- Pt3Te2 in R32: DFT (r2SCAN) bulk elastic modulus 118 GPa
- MoAlIn2O6 in R3: r2SCAN+U formation energy relative to the convex hull 61 meV atom⁻¹, calculated density 6.57 g cm⁻³
- In3ZnSr4 in P4/mmm: DFT (r2SCAN) plasma frequency 4.81 eV, rms band velocity at the Fermi level 7.35 ×10⁵ m/s, λ × ρ_0 16.6 ×10⁻¹⁶ Ω m², smallest principal plasma frequency 3.97 eV, largest principal value of ω_p 5.18 eV, product of bulk resistivity and mean free path (ρ_0λ) along the optimal axis 14.2 ×10⁻¹⁶ Ω m²
- La4GeAs2S in P2/m: r2SCAN+rVV10 mean imaginary dielectric constant ε₂ due to interband transitions at wavelengths of 800 to 2500 nm 14
- C14H12MnN2O4S in P-1: r2SCAN+rVV10 maximum sphere-projected spin moment 4.16 μB
- Zn2Cu5Si in I4/mmm: DFT (r2SCAN) unscreened Drude plasma energy 8.07 eV, minimum Drude plasma frequency over polarization directions 8.01 eV, −ε′/ε″ (633 nm) 0.73, solar absorptance of an opaque sample 25 %, fraction of daylight transmitted by a 10-nm-thick film 30 %, mean imaginary dielectric constant ε₂ due to interband transitions at wavelengths of 800 to 2500 nm 17
- cubic perovskite potassium cobalt trifluoride: r2SCAN+U G 39.5 GPa, elastic modulus 102 GPa, ν 0.29, calculated density 3.83 g cm⁻³, modulus of hydrostatic compression 82.3 GPa, A_U 0.23 [experiment: shear modulus 36.9 GPa (VRH average of elastic constants of Rousseau et al.), Poisson's ratio 0.297 (cubic perovskite, 298 K, Hill average of measured single-crystal elastic constants, ultrasonic pulse), density 3.821 g/cm³ (cubic perovskite, 298 K, X-ray density), bulk modulus 78.67 GPa (cubic perovskite, 298 K, adiabatic, from single-crystal elastic constants, ultrasonic pulse)]
- Sc6GeTe3Se2 in C2/m: DFT (r2SCAN) mean imaginary dielectric constant ε₂ due to interband transitions at wavelengths of 800 to 2500 nm 9.8
- TiCuPSe5 in P-1, Cu_i: r2SCAN+rVV10 with HSE06 band edges zero-phonon line (ZPL) for hole capture at q = 0 0.53 eV, relaxation energy for hole capture in charge state 0 0.20 eV, average phonon energy for hole capture in charge state 0 31 meV, lower bound on the Huang–Rhys factor S for hole capture in charge state 0 6.5, classical hole capture barrier from the configuration coordinate diagram (initial charge 0) 0.13 eV, emission maximum assuming radiative hole capture by a center of charge 0 0.33 eV
- Ga3Mg5Sr2 in P-4m2: DFT (r2SCAN) per-atom electron population of the occupied Ga(4s) states 1.4, E_F-referenced center of mass of the occupied Ga 4s partial DOS -6.19 eV, per-atom electron population of the occupied Ga(4p) states 2.9, E_F-referenced center of mass of the occupied Ga 4p partial DOS -2.22 eV
- (310)-oriented 2,4,6-trichloro-1,3,5-triazine surface in C2/c: r2SCAN+D4 surface energy per unit area 0.14 J/m²
- Sn3Ni12Ta in P4/mmm: DFT (r2SCAN) R at λ = 450 nm 52 %, R at λ = 550 nm 58 %, R at λ = 633 nm 65 %, R at λ = 650 nm 66 %
- WZrK2O6 in Fm-3m: DFT (r2SCAN) wavenumber of the lowest-lying optical phonon at the Brillouin zone centre (negative if imaginary) 107.4 cm^-1, average κ_L at room temperature 9.002 W/m·K, average lattice thermal conductivity of the isotopically pure crystal at room temperature 9.101 W/m·K
- Al8Fe4Ca in I4/mmm: DFT (r2SCAN) average on-site harmonic force constant for calcium 113 N/m, average on-site harmonic force constant for iron 160 N/m, average on-site harmonic force constant for aluminum 123 N/m
- tetragonal spinel LiZnNbO4 in P4322: DFT (r2SCAN) largest ω_LO among the polar modes 835 cm^-1
- ReSTe in P-1, 2D slab, 1L: PET-MAD-S 1.6+D3(BJ) (machine-learned potential) cleavage energy E_cl 0.34 J/m²
- Zr5ScP6 in C2/m: DFT (r2SCAN) bulk elastic modulus 135 GPa
- Fr2LiGdI6 in Fm-3m: hybrid DFT (HSE06) calculated bandgap 3.80 eV
- Al4PdNi3 in P4/mmm: DFT (r2SCAN) bulk elastic modulus 174 GPa
- ZnAgCsCl5 in C2/c: r2SCAN+rVV10 total magnetic moment per atom 0.00 Bohr magnetons per atom
- C17H15N3O4S in P-1: hybrid DFT (HSE06) calculated E_g^dir 2.97 eV, calculated band gap with SOC 2.93 eV
- Dy2Au2In in P4/mbm: DFT (r2SCAN) calculated density 11.97 g cm⁻³, E_compound − E_competing phases -13 meV atom⁻¹, Fermi-level density of states 0.63 per eV per atom
- Hf2VIr3 in R-3m: DFT (r2SCAN) Fermi-level DOS projected onto Hf 5d orbitals (per eV per Hf atom) 0.89, Fermi-level DOS projected onto V 3d orbitals (per eV per V atom) 0.98, Fermi-level DOS projected onto Ir 5d orbitals (per eV per Ir atom) 0.43
- Cd4KAs3 in R-3m: r2SCAN+rVV10 imaginary dielectric function ε_2 (interband only) at 0.5 eV 1.4, imaginary dielectric function ε_2 (interband only) at 0.75 eV 1.8, imaginary dielectric function ε_2 (interband only) at 1 eV 2.9, imaginary dielectric function ε_2 (interband only) at 1.25 eV 4.6, imaginary dielectric function ε_2 (interband only) at 1.5 eV 7.3, imaginary dielectric function ε_2 (interband only) at 2 eV 8.5